hexagonal LaCl3: theory against experiment

Melting point: calculated: r²SCAN 882.4 K | expt.: 1145 K; 870 °C, or 1143 K
Entropy at 300 K: calculated: PBEsol 138.3 J/(K mol LaCl3) | expt.: 138 J/(mol K) (standard entropy); 137.6 J/(mol K) (standard entropy, 298.15 K, calorimetric value); 137.7 J/(mol K) (standard entropy, hexagonal, 298 K); 137.6 J/(mol K) (standard entropy, hexagonal)
Lattice constant a: calculated: r²SCAN 7.531 Å; PBEsol 7.427 Å; PBE 7.596 Å | expt.: 7.483 Å; 7.48 Å (hexagonal)
Static dielectric constant: calculated: r2SCAN+rVV10 8.7; PBE 10.17; r2SCAN+D3(BJ)-ATM 8.885; PBEsol 9.125; r2SCAN and r2SCAN+rVV10 8.75 | expt.: 8.45 (hexagonal, single crystal, in the basal plane, 293 K, IR reststrahlen reflection fit); 9.66 (hexagonal, single crystal, along c, 293 K, IR reststrahlen reflection fit)
Cohesive energy: calculated: r2SCAN+rVV10 4.91 eV/atom; r²SCAN 4.75 eV/atom | expt.: 4.84 eV per atom (heats of formation)
Debye temperature: calculated: RPBE 213.4 K; r²SCAN 245 K; r2SCAN+rVV10 250 K; PBE 228.1 K; PBEsol 246.1 K; PET-OMAD-S (machine-learned potential) 208.4 K | expt.: 118.7 K (calorimetric, from low-temperature heat capacity); 239 K (calorimetric, relaxation calorimetry); 145 K (calorimetric); 119 K (calorimetric, from data below 20 K, adiabatic calorimetry)